First-principles data

Fe₁₄GaSi (P4/mmm, no. 123) / DFT (r2SCAN) / maximum magnetic moment on an individual atom: 2.95 μ_B / magnetisation μ0M: 2.25 T / absolute value of the spin polarization at EF: 37 % / ferromagnetic stabilization energy relative to the lowest competing magnetic order: 49 meV per magnetic atom
Zn3TeSe2 (Cc) / r2SCAN+rVV10 / C11: 107 GPa / C12: 43.2 GPa / C13: 35.7 GPa / C22: 106 GPa / C23: 36.0 GPa / C33: 113 GPa
tetragonal ZnSb₂O₆(100)/cubic YPtSb(100) interface / r2SCAN+rVV10 with HSE06 band edges / hole barrier from ZnSb₂O₆ into YPtSb: -2.99 eV / electron barrier from YPtSb into ZnSb₂O₆: -0.819 eV
Hg₂S₃Zn (Cmc2₁, no. 36), S on the Zn site (S(Zn)), under the most favorable growth conditions for the defect / r2SCAN with HSE06 band edges (remark: further charges may be stable) / charge-state +4 formation energy (EF at the VB maximum): 0.80 eV / charge-state +3 formation energy (EF at the VB maximum): 0.48 eV / charge-state +2 formation energy (EF at the VB maximum): 0.61 eV / charge-state +1 formation energy (EF at the VB maximum): 1.04 eV / charge-state 0 formation energy (EF at the VB maximum): 1.87 eV
Al₅N₆Sc (P3m1, no. 156) / PET-MAD-S 1.6 (machine-learned potential) / minimum optical phonon frequency ω_min at the Γ point (imaginary modes negative): 84.38 cm-1 / mean phonon thermal conductivity κph at a temperature of 300 K: 97.12 W/m·K / basal-plane (⊥ c) lattice thermal conductivity at T = 300 K: 125.7 W/m·K / c-axis κ_lat at 300 K: 39.92 W/m·K / average lattice thermal conductivity of the isotopically pure crystal at 300 K: 97.20 W/m·K
C₂MnO₆Zn (R3̄, no. 148) / r2SCAN+U / net magnetic moment μ: 0.00 μB/atom
C₃HClS₃ (P2₁/c, no. 14) / r2SCAN+rVV10 shifted to the HSE06 gap / static refractive index n(0): 2.12 / high-frequency dielectric constant: 4.49 / RI at 589 nm: 2.26 / long-wavelength birefringence: 0.489 / 589 nm birefringence: 0.593 / Abbe coefficient: 8.4
LiS₂SnTl (C2/m, no. 12) / hybrid DFT (HSE06) / theoretical Eg (direct): 0.93 eV / theoretical band gap in the presence of spin-orbit coupling: 0.78 eV / theoretical spin-orbit-corrected direct band-gap energy: 0.84 eV
Sr3PtSn3 (Imm2) / DFT (r2SCAN) / ρ: 6.00 g/cm3 / formation energy with respect to competing phases: 52 meV atom⁻¹ / cohesive energy per atom: 3.78 eV atom⁻¹ / density of states at the Fermi level: 0.48 per eV per atom
TiP4O12 (C2/c) / DFT (r2SCAN) / bulk-to-shear modulus ratio: 0.86 / speed of sound (longitudinal): 5.13 km/s / shear-wave speed cs: 3.46 km/s / average acoustic velocity: 3.78 km/s / Debye characteristic temperature: 483 K / minimum lattice contribution to the thermal conductivity: 1.2 W/m·K
In₄SbSe₃ (I4/mmm, no. 139) / r2SCAN+rVV10 / density of states at the Fermi level: 0.34 per eV per atom
Cd₃Cs₂S₆ (C2/c, no. 15), start: HSE06 / GW (G0W0 from HSE06) / theoretical band-gap energy: 3.63 eV
AsCoO₄ (I4₁md, no. 109) / r2SCAN+U / percent a-axis strain at 1% volumetric strain: 0.40 / Δc/c0 in percent at a ΔV/V0 of 1%: 0.20
cubic F₃Sc, Mg substituting for Sc (Mg(Sc)) / r2SCAN with HSE06 band edges (remark: further charges may be stable) / luminescence band width at 300 K for capture of an electron by the defect with charge 0: 0.90 eV
Fm-3m Pt(110) on Pnma YScO3(001), fit 2 / r2SCAN+rVV10 with HSE06 band edges (remark: this method failed a lab check: a barrier's change between two metals on one substrate) / n-type SBH: 4.57 eV / p-type SBH: 1.74 eV
rock-salt NZr (Fm3̄m, no. 225) / AM05 / cell volume per atom: 11.8 Å³ per atom [experiment: volume 11.99 Å³/atom (diffraction)]
Br₆CoCuRb₂ (P1̄, no. 2) / hybrid DFT (HSE06) / theoretical band-gap energy: 1.52 eV
Br₆Cs₂NiPb (Fm3̄m, no. 225) / r2SCAN+U+rVV10 / average electron effective mass: 2.10 m₀
GaN₅Sc₄ (I4/m, no. 87) / DFT (PBEsol) / minimum optical phonon frequency ω_min at the Γ point (imaginary modes negative): 102.0 cm-1 / ε∞ (isotropic average): 10.67 / long-wavelength index of refraction (isotropic average): 3.267
AlNb₂Ni₂ (Cmmm, no. 65) / DFT (r2SCAN) / electric field gradient Vzz at Nb: 1.91 ×10²¹ V/m² / ηQ(Nb): 0.15 / Nb quadrupolar coupling magnitude: 14.8 MHz / position of the highest-frequency peak in the niobium NQR spectrum: 2.46 MHz / electric field gradient Vzz at Ni: 2.43 ×10²¹ V/m² / ηQ(Ni): 0.50
AgPdSc₄ (F4̄3m, no. 216) / DFT (r2SCAN) / electric field gradient Vzz at Pd: 9.27 ×10²¹ V/m² / ηQ(Pd): 0.00 / Pd quadrupolar coupling magnitude: 148 MHz / position of the highest-frequency peak in the palladium NQR spectrum: 44.4 MHz / electric field gradient Vzz at Ag: -0.75 ×10²¹ V/m² / ηQ(Ag): 0.00
(001) C₃Sc₂W₂ surface (C2/m, no. 12), 15.5-Å-thick slab / r2SCAN+SOC / density of states within about 0.2 eV of the Fermi energy: 0.436 states/eV per atom
(110) NbO₃₃Ta₁₂ surface (C2, no. 5), terminated by O over a half layer of O and O and, on the other side, terminated by a half layer of O over 2 O and Ta / DFT (r2SCAN) / average surface energy: 0.93 J m⁻² / average isotropic surface stress (positive = tensile): 3.1 N/m
HfNSc (P3m1, no. 156) / DFT (r2SCAN) (remark: metallic, and in good metals electrons carry most of the heat) / electron thermal conductivity ke at 300 K (WF law): 14 W/m·K / bulk-to-shear modulus ratio: 1.91 / speed of sound (longitudinal): 5.31 km/s / shear-wave speed cs: 2.95 km/s / average acoustic velocity: 3.29 km/s / Debye characteristic temperature: 391 K / minimum lattice contribution to the thermal conductivity: 0.99 W/m·K